DFT results

Compound	Space group	System	Theory	Remark	Volume per atom [Å^3/atom]	expt.
tetragonal Pt12FeMg3	P4/mmm	-	DFT-r2SCAN	-	15	-
orthorhombic Hg3Rb2S4	Ibam	-	r2SCAN+rVV10	-	27	-
orthorhombic Ga5RuSc6	Cmmm	-	DFT-r2SCAN	-	18	-
cubic Zn2CuSc	F-43m	-	DFT-r2SCAN	-	15	-
monoclinic NbTaAsSb	Pc	-	DFT-HSE06	-	19	-
hexagonal GaZnTi	P6_3/mmc	-	PET-MAD-S 1.6 (machine-learned potential)	-	15	-
monoclinic RuCa2Ge2	C2/m	-	DFT-r2SCAN	-	22	-
orthorhombic Ti3SiO	Cmcm	-	DFT-r2SCAN	-	13	-
cubic Rh5PtTe8	F-43m	-	DFT-r2SCAN	-	24	-
hexagonal Mn3N	P6_322	-	DFT-HSE06	not the ground state; doubtful	14	-
γ′-Co3Nb	-	-	rVV10	-	12	-
hexagonal Al2Pd4ZrHf	P-6m2	-	DFT-r2SCAN	-	17	-
monoclinic ICl	Cm	-	r2SCAN+D3(BJ)	-	37	ICl (P21/c): volume 35.72 Å³/atom (diffraction)
Sc6RuTe2	P-62m	-0.75% uniaxial strain along [1-100]	DFT-PBEsol	-	21	-
rhombohedral ZrAg3Y3Se8	R-3m	-	r2SCAN+rVV10	-	25	-
tetragonal Pd5IrMn2	P4/mmm	-	DFT-r2SCAN	-	15	-